Simulation summary

TiFeN2 in R-3m, no. 166 by r²SCAN -> V/N 9.5 Å3/atom
BiSc2KO6 in R3, no. 146, at 8 GPa by r2SCAN+D3(BJ) -> V/N 12.6 Å3/atom
LaBaTe2 in R-3m, no. 166 by MACE-MPA-0 (machine-learned potential) -> V/N 38.1 Å3/atom
Heusler SnCo2Mn, +0.5% isotropic strain within the (111) plane by r²SCAN -> V/N 13.3 Å3/atom [expt.: unstrained SnCo2Mn (Fm-3m): volume = 13.57 Å³/atom (diffraction)]
Sb3Al3N2As4 in P3m1, no. 156 by HSE -> V/N 22.3 Å3/atom
Al2Sc in P6/mmm, no. 191 by GGA-PBEsol -> V/N 18.0 Å3/atom
TiP4 in C2/c, no. 15 by r²SCAN -> V/N 17.3 Å3/atom
Ir6NbTa in P-6m2, no. 187, +4.5% isotropic strain within the (0001) plane by SevenNet-0 (machine-learned potential) -> V/N 15.6 Å3/atom
C10H6S2 in P-1, no. 2, at 2 GPa by rVV10 -> V/N 10.0 Å3/atom [expt.: C10H6S2 (P-1) at ambient pressure: volume = 11.80 Å³/atom (298 K, diffraction)]
PuYBa2S6 in P21/c, no. 14 by r2SCAN+rVV10 -> V/N 27.0 Å3/atom
C26H34Ag2N10O6 in P-1, no. 2 by r2SCAN+rVV10 -> V/N 8.9 Å3/atom
C2H6Zn in P21/c, no. 14, at 0.5 GPa by HSE06+D3 -> V/N 9.4 Å3/atom